Simulation summary

SrBiO3(010) with an Ag(100) overlayer / r²SCAN+rVV10 (remark: this method failed a lab check: work of separation) / work of separation (WoS) 1.40 J/m2
Sc8PtGa2 [No. 12] / r²SCAN / Sc-3d N(EF) per eV per Sc atom 0.96 / Pt-5d N(EF) per eV per Pt atom 0.20 / Ga-4s N(EF) per eV per Ga atom 0.010 / Ga-4p N(EF) per eV per Ga atom 0.17
LaTaN2O [P4mm] / HSE06 / calculated bandgap 1.49 eV; vs experiment: LaTaN2O (C2/m): band gap = 1.99 eV (powder, diffuse reflectance)
Mg8Pt [No. 139] / r²SCAN (remark: metallic, and in good metals electrons carry most of the heat) / B/G 2.27 / longitudinal wave velocity 4.74 km/s / shear-wave speed cs 2.49 km/s / average elastic wave velocity vm 2.79 km/s / Debye temperature 305 K / minimal lattice thermal conductivity (k_min) 0.73 W/m·K
PbSn3Te4 [No. 65] / r²SCAN / calculated minimum direct energy gap 0.189 eV
Ruddlesden-Popper Sr2TiO4 [I4/mmm] / r²SCAN / (s11 + s12) at T = 0 K 3.72 1/TPa / S13 at 0 K -1.26 1/TPa / S33 at 0 K 5.02 1/TPa
Cd2SeTe [No. 122], P = 1 GPa / GGA-PBEsol / V/N 30.4 Å³ per atom
CsICl4 [No. 15] / r²SCAN+rVV10 / mean Bader charge on cesium atoms 0.88 e / mean Bader charge on iodine atoms 1.15 e / mean Bader charge on chlorine atoms -0.51 e
InAs(111)A with an Al5C3N(0001) overlayer / r²SCAN+rVV10 / work of separation (WoS) 0.60 J/m2 / closest atomic contact across the interface 2.73 Å / dipole potential step across the interface -0.68 eV
Co2GaAl(110) surface [No. 225], Co2GaAl termination above Co2GaAl / r²SCAN / specific surface energy 2.00 J/m2
Co4AuSe8 [No. 216] / r²SCAN / lightness (L*) 72 / CIE 1976 a* coordinate -3 / CIELAB b* 0.00 / CIELAB chroma C* 3
Y3Pt3Ga8 [No. 12] / r²SCAN / free-carrier plasma energy without interband screening 3.35 eV / smallest principal Drude plasma energy ħω_p 2.39 eV / lowest plasmon energy 14.67 eV / −ε′/ε″ (633 nm) 0.06 / percentage of solar radiation absorbed by an opaque slab 40 % / VLT (10 nm film) 20 %
WRu4Ga3 [No. 166] / r²SCAN (remark: metallic, and in good metals electrons carry most of the heat) / B/G 2.33 / longitudinal wave velocity 5.76 km/s / shear-wave speed cs 3.01 km/s / average elastic wave velocity vm 3.37 km/s / Debye temperature 418 K / minimal lattice thermal conductivity (k_min) 1.1 W/m·K
Zn3N2 [No. 206], temperature: 300 K / r²SCAN / lattice thermal conductivity (kL) 2.9 W/m·K / phonon thermal conductivity of the isotopically pure crystal 2.9 W/m·K / lattice contribution to the thermal conductivity with 100 nm grains 2.1 W/m·K / thermal diffusivity α (lattice only) 0.97 mm²/s / heat capacity at constant volume (Cv) 3.01 MJ/(m³ K) / heat-capacity-weighted mean anharmonic linewidth relative to frequency (%) 4.3
ZnGexSi1−xAs2 (x = 0.107) [No. 122], randomly substituted solid solution / HSE06 / calculated bandgap 1.77 eV
amorphous La50Ti38Zr12 oxide / r²SCAN (remark: a learned potential made the glass) / static dielectric constant 23.5
Pt3CuAl2 [No. 156], (0001) biaxial strain, ε = +3.6% / PET-MAD-S 1.6 (machine-learned potential) (remark: without LO-TO splitting) / ω_max(Γ) 395 cm^-1
skippenite (Bi2Se2Te), ε_[0001] = +3.6%, uniaxial / r²SCAN+D3(BJ) / strong-absorption onset (α = 10 μm⁻¹) 1.562 eV / R at 589 nm 56.05 % / RI at 589 nm 5.851 / extinction coefficient k at 589 nm 2.513 / RI at 193 nm 1.000 / extinction coefficient k at 193 nm 1.543
Ti3Ir2NiGa2Al [No. 38] / LDA (remark: doubtful: it includes the strain energy of another functional's geometry) / E_form -0.79 eV per atom
InSiTe3 [P-31m], N on Te's site, in the growth that favours it most / r²SCAN+rVV10 with HSE06 band edges / formation energy ΔEf with the Fermi level at the center of the bandgap 3.64 eV
Rb6H2ICl3 [C2/m] / r²SCAN+rVV10 / mean atoms-in-molecules (AIM) basin volume for Rb 31.1 Å^3 / mean atoms-in-molecules (AIM) basin volume for H 27.6 Å^3 / mean atoms-in-molecules (AIM) basin volume for I 56.4 Å^3 / mean atoms-in-molecules (AIM) basin volume for Cl 40.5 Å^3
RbK2TcO4 [No. 121] / r²SCAN / dNN(Tc–O) 1.81 Å / dNN(K–O) 2.65 Å / dNN(Rb–O) 2.84 Å
RbMnAsCl6 [No. 149] / HSE06 / calculated bandgap 4.45 eV
Ag2In2S3Te [No. 5], arsenic on the sulfur site (site 2 of 2), 1/12 substitution / GGA-PBEsol (remark: doubtful: the moment doesn't fit the electron count, so bands are partly filled on this k-mesh) / total magnetic moment per cell 0.888 μ_B / maximum site-projected spin moment 0.211 μ_B
Be2SnGeP4 [No. 82], germanium vacancy / r²SCAN with HSE06 band edges (remark: further charges may be stable) / emission FWHM at 300 K for electron capture in charge state +1 0.30 eV
Ba2Pd2Al [No. 43] / r²SCAN / bandwidth of hyperbolic dispersion 0.00 eV / mean imaginary dielectric constant ε₂ due to interband transitions at wavelengths of 800 to 2500 nm 32
CoIn6 [No. 123] / PET-OMat-S (machine-learned potential) / V/N 24.0 Å³ per atom
K2NbSi6O15 [P-1] / HSE06 / calculated bandgap 2.38 eV
Ca6SnO8 [No. 225], electron carriers / HSE06 + spin-orbit coupling / Seebeck coefficient at 600 K and a carrier concentration of 1e+18 cm⁻³ -469 μV K⁻¹ / Seebeck coefficient at 600 K and a carrier concentration of 1e+19 cm⁻³ -274 μV K⁻¹ / Seebeck coefficient at 600 K and a carrier concentration of 1e+20 cm⁻³ -107 μV K⁻¹
Ca3Ag8 [No. 229], gold on the silver site (6-fold site), 1/32 substitution / GGA-PBEsol / substitution energy E_sub -0.55 eV
TiFeP [Pnma], (100) surface, ending in Fe over P / r²SCAN / electron work function 4.12 eV
Nb14VW [No. 123] / r²SCAN / dNN(Nb–W) 2.82 Å / shortest Nb–Nb bond length 2.83 Å / dNN(Nb–V) 2.83 Å